First-principles data

Formula & Symmetry & System & Method & Remark & Result & measured \\
\hline
Y$_{6}$WO$_{12}$ & No. 148 & - & r²SCAN & - & average atomic volume at room temperature 13.65 Å3/atom; ρ(300 K) 5.82 g/cm3; static-lattice bulk modulus 156 GPa; bulk modulus at 0 K 152 GPa; bulk modulus at room temperature 150 GPa; heat capacity at constant pressure (T = 300 K) 380 J/(mol K) & volume = 13.48 Å³/atom (diffraction); Y6WO12 (Fm-3m): density = 6000 kg/m³ \\
a-Si$_{0.52}$B$_{0.24}$P$_{0.17}$Zn$_{0.07}$O$_{1.895}$ & - & - & r2SCAN+rVV10 & a learned potential made the glass & vibrational entropy at room temperature 1.77 k_B per atom; zero-point energy (ZPE) 108 meV per atom & - \\
Mn$_{3}$B$_{2}$ & No. 127 & - & PBEsol+DMFT & - & electronic specific heat coefficient 45.365 mJ/(mol K²) & - \\
Ca$_{2}$Pt$_{5}$Be$_{4}$ & No. 69 & - & r²SCAN & - & ΔE$_{hull}$ 17 meV per atom; E$_{coh}$ per atom 5.21 eV per atom; electronic density of states at the Fermi level N(E$_{F}$) 0.24 per eV per atom; bare electronic specific heat coefficient γ 6.3 mJ/(mol K²); density 10.53 g/cm3; formation energy E$_{f}$ calculated with spin–orbit coupling (SOC) -0.845 eV per atom & - \\
Sc$_{2}$TiN$_{2}$ & No. 71 & - & r2SCAN, harmonic & - & first phonon band gap edge ratio from r2SCAN (upper/lower, 1 when there is no gap) 1.22; zero-point vibrational energy (ZPVE) from the r2SCAN meta-GGA 63.6 meV per atom; r²SCAN-calculated S$_{vib}$ at 298 K 87.0 J/(mol K) & - \\
EuMo$_{6}$Se$_{8}$ & No. 148 & - & r²SCAN & - & ΔE$_{hull}$ 0.0 meV per atom; E$_{coh}$ per atom 4.60 eV per atom; electronic density of states at the Fermi level N(E$_{F}$) 0.64 per eV per atom; bare electronic specific heat coefficient γ 22.8 mJ/(mol K²); density 7.04 g/cm3 & - \\
RhPdBi & P4/nmm & - & r²SCAN & - & ΔE$_{hull}$ 24 meV per atom; E$_{coh}$ per atom 4.12 eV per atom; electronic density of states at the Fermi level N(E$_{F}$) 0.27 per eV per atom; bare electronic specific heat coefficient γ 1.92 mJ/(mol K²); density 12.31 g/cm3; formation energy E$_{f}$ calculated with spin–orbit coupling (SOC) -0.112 eV per atom & - \\
Ca$_{15}$NiIr$_{4}$O$_{24}$ & No. 3 & - & r2SCAN+U & - & ΔE$_{hull}$ 41 meV per atom; electronic density of states at the Fermi level N(E$_{F}$) 0.10 per eV per atom; bare electronic specific heat coefficient γ 9.7 mJ/(mol K²); density 5.45 g/cm3; formation energy E$_{f}$ calculated with spin–orbit coupling (SOC) -2.585 eV per atom & - \\
C54-titanium disilicide (TiSi2) & - & -1.2% biaxial strain in the (001) plane & PBEsol+DMFT & - & electronic specific heat coefficient 2.862 mJ/(mol K²) & TiSi2 (Fddd): Sommerfeld coefficient = 3.36 mJ/(mol K²) (from 1.6 to 22 K, from the heat capacity, on a single crystal) \\
Li3In2Se4F & Cm & - & PET-MAD, harmonic, on a structure that the potential relaxed and DFT didn't & - & edge ratio ν$_{high}$/ν$_{low}$ of the lowest-lying vibrational band gap predicted by an ML potential (1 for a gapless spectrum) 1; ZPE (MLIP) 38.3 meV per atom; vibrational entropy at 298 K by a learned potential 323 J/(mol K) & - \\
Ti$_{2}$NiSi$_{2}$ & No. 71 & - & r2SCAN, harmonic & - & first phonon band gap edge ratio from r2SCAN (upper/lower, 1 when there is no gap) 1.04; zero-point vibrational energy (ZPVE) from the r2SCAN meta-GGA 50.5 meV per atom; r²SCAN-calculated S$_{vib}$ at 298 K 111.5 J/(mol K); harmonic ρc_v(298 K) from r2SCAN 2.571 MJ/(m³·K) & - \\
Y$_{6}$PtZn$_{5}$ & No. 65 & - & r²SCAN & - & ΔE$_{hull}$ 4 meV per atom; E$_{coh}$ per atom 3.70 eV per atom; electronic density of states at the Fermi level N(E$_{F}$) 0.69 per eV per atom; bare electronic specific heat coefficient γ 19.7 mJ/(mol K²); density 6.56 g/cm3; formation energy E$_{f}$ calculated with spin–orbit coupling (SOC) -0.548 eV per atom & - \\